DFT results

Compound & Space group & Case & measured & Theory & Remark & Result \\
\hline
Hg5O4Cl2 & Ibam & - & - & r2SCAN meta-GGA & - & E_f -0.53 eV atom⁻¹ \\
ZrO2 & P42/nmc & at 15 GPa & ZrO2 (P21/c): bulk modulus = 159 GPa (powder, 298 K, synchrotron X-ray diffraction under hydrostatic pressure) & r2SCAN meta-GGA & - & bulk modulus B 262 GPa \\
GaBaF5 & P212121 & oxygen substitutional on fluorine, site 4a at 0.02 0.86 0.0 & - & r2SCAN with HSE06 band edges & - & spectral width of the emission at T = 300 K (e⁻ capture, initial q = 0) 0.84 eV \\
LaFeCoP2 & I-4m2 & - & - & r2SCAN meta-GGA & - & R(450 nm) 45 %; R(550 nm) 51 %; R(633 nm) 50 %; R(650 nm) 51 % \\
InPd8Sb2 & C2/m & - & - & r2SCAN meta-GGA & - & 4d-projected local density of states at the Fermi level per eV per palladium atom 0.26; 5s-projected local density of states at the Fermi level per eV per indium atom 0.074; 5p-projected local density of states at the Fermi level per eV per indium atom 0.29; 5s-projected local density of states at the Fermi level per eV per antimony atom 0.071; 5p-projected local density of states at the Fermi level per eV per antimony atom 0.45 \\
PNO2Br6 & C2/m & - & - & mBEEF & doubtful: it includes the strain energy of another functional's geometry & E_f -0.05 eV atom⁻¹ \\
HfLi2K2S4 & C2/m & - & - & HSE06 hybrid DFT & - & shortest S–neighbor distance in the first coordination shell 2.340 angstrom; first-shell S bond distance (max.) 2.605 angstrom \\
HfCuSi & Pnma & - & - & r2SCAN meta-GGA & - & 11 component of the elastic stiffness tensor in Voigt notation 277 GPa; 12 component of the elastic stiffness tensor in Voigt notation 115 GPa; 13 component of the elastic stiffness tensor in Voigt notation 93.1 GPa; 22 component of the elastic stiffness tensor in Voigt notation 271 GPa; 23 component of the elastic stiffness tensor in Voigt notation 129 GPa; 33 component of the elastic stiffness tensor in Voigt notation 266 GPa \\
AgAlS2 & R3m & - & AgAlS2 (P3m1): volume = 18.14 Å³/atom (diffraction) & SCAN & - & mean atomic volume 18.3 Å3/atom \\
(331) fcc Ca surface & - & - & Ca (Fm-3m): work function = 2.87 eV (photoelectric) & r2SCAN meta-GGA & - & vacuum work function 2.86 eV \\
Sc4Ba3O9 & R-3 & - & - & HSE06 hybrid DFT & - & E_f -3.35 eV atom⁻¹ \\
ordered Hf0.5Zr0.5Mo & Fm-3m & on the lattice of HfTaMo2 & - & DFT-LDA & - & mean magnitude of the group velocity on the Fermi surface 4.846 10⁵ m/s \\
AlSiSe3 & P-31m & - & - & r2SCAN+rVV10 & - & average on-site force constant of Al 102 N/m; average on-site force constant of Si 278 N/m; average on-site force constant of Se 134 N/m \\
Al3Au8Ca3 & C2/m & - & - & r2SCAN meta-GGA & - & 11 component of the elastic stiffness tensor in Voigt notation 119 GPa; 12 component of the elastic stiffness tensor in Voigt notation 67.4 GPa; 13 component of the elastic stiffness tensor in Voigt notation 56.7 GPa; 22 component of the elastic stiffness tensor in Voigt notation 155 GPa; 23 component of the elastic stiffness tensor in Voigt notation 73.0 GPa; 33 component of the elastic stiffness tensor in Voigt notation 87.3 GPa \\
(10-2) Sm2OS2 surface & P21/c & S termination above Sm, from the bulk band edges & - & HSE06 hybrid DFT & 4f levels left out & VBM depth below vacuum 6.06 eV \\
Zn2CuLa & F-43m & - & - & r2SCAN meta-GGA & - & ω_p 3.66 eV; rms electron group velocity at E_F 5.27 ×10⁵ m/s; ρλ 20.4 ×10⁻¹⁶ Ω m² \\
CoTlCl4 & P-1 & - & - & r2SCAN+U+rVV10 & - & net magnetic moment μ 0.00 Bohr magnetons per atom \\
Tc2La2O9 & P-1 & - & - & r2SCAN meta-GGA & - & electron DOS effective mass 5.7 m_e; effective density of states at the conduction band edge at 300 K 3.4e+20 cm⁻³; energy difference from the first conduction band to the next with the same spin 0.03 eV; hole mass 6.7 m_e; DOS effective mass m*_DOS (holes) 10 m_e; 300 K effective density of valence-band states N_V 8.2e+20 cm⁻³ \\
Bi2RbCs2Br9 & P321 & - & - & r2SCAN+rVV10 & - & distance to the convex hull 10 meV per atom; cohesive energy E_c 2.88 eV atom⁻¹; calculated density 4.70 g cm⁻³; E_form (SOC) -1.347 eV atom⁻¹ \\
Bi2SSeTe & P21/m & - & - & r2SCAN+D3(BJ) & - & m_h* (harmonic average over directions) 0.225 m_e \\
PaMgNa2S4 & P2/m & - & - & r2SCAN meta-GGA & - & NN Mg–S separation 2.66 angstrom; NN Pa–S separation 2.68 angstrom; NN Na–S separation 2.84 angstrom \\
KHSeO3 & P-1 & at 300 K & - & r2SCAN meta-GGA & - & cutoff frequency for 50% of the phonon heat transport in 100 nm grains 50 cm⁻¹ \\
PdTa3N & Cmcm & - & - & r2SCAN meta-GGA & - & CIELAB lightness 79; redness (a*) -1; colour coordinate b* 1; CIE 1976 a,b chroma 2 \\
C2H9NO6P2 & P-1 & - & - & r2SCAN+rVV10 & - & K/G 2.50; longitudinal sound velocity 4.58 km s⁻¹; v_t 2.34 km s⁻¹; average acoustic velocity 2.62 km s⁻¹; T_D 379 K; lower limit of lattice thermal conductivity 1.2 W/(m K) \\